## BiHfO5Y [P21/c, #14], spin-restricted
r2SCAN+rVV10 results
atomic volume: 14.2 Å³/atom

## As2Ca2GaIn [P4mm, #99], under 3 GPa pressure
r2SCAN-L results
atomic volume: 24.3 Å³/atom

## Li5AlO4 [Pbca]
r2SCAN meta-GGA results
atomic volume: 9.1 Å³/atom
measured: Li5AlO4 (Pmmn): volume 9.35 Å³/atom (diffraction)

## Cs4La4SSe3Te4 [R3m, #160]
PET-OMAD-S (machine-learned potential) results
atomic volume: 37.6 Å³/atom

## TiFe5Si4 [R-3m]
r2SCAN meta-GGA results
atomic volume: 10.6 Å³/atom

## BiGeSe4 [C2/m]
r2SCAN+rVV10 results
atomic volume: 29.6 Å³/atom

## Ca3O12Ti4Y [Pm, #6]
r2SCAN meta-GGA results
atomic volume: 11.2 Å³/atom

## LaMg5Ni2 [Immm, #71]
r2SCAN meta-GGA results
atomic volume: 20.7 Å³/atom

## CN2NbTa2 [Pm, #6]
PET-OMAD-S (machine-learned potential) results
atomic volume: 11.5 Å³/atom

## Cu2Mg(PO4)2 [C2]
r2SCAN meta-GGA results
atomic volume: 10.9 Å³/atom

## Br6InMgTl [P312, #149]
r2SCAN+rVV10 results
atomic volume: 32.7 Å³/atom

## La3Mg3Ru2 [C2/m]
r2SCAN meta-GGA results
atomic volume: 25.8 Å³/atom